In experiments on GdVO4 (I41/amd), the bulk modulus is 114.6 GPa (powder, ultrasonic measurements). In experiments on GdVO4 (zircon type, I41/amd), the heat capacity is 136.27 J/(mol K) (single crystal, 330 K, Nd-doped). We ran r²SCAN on zircon GdVO$_4$ and found that its bulk modulus at 0 K is 130 GPa, its bulk modulus at 300 K is 129 GPa, its heat capacity at constant pressure at 300 K is 112.2 J/(mol K) and its specific heat at 300 K is 0.413 J/(g K).
When Cd$_2$Si$_2$AsP$_3$ in C2 is calculated with r²SCAN, the bulk modulus at 0 K is 78 GPa, the bulk modulus at 300 K is 77 GPa, the heat capacity at constant pressure at 300 K is 173.6 J/(mol K) and the specific heat at 300 K is 0.387 J/(g K).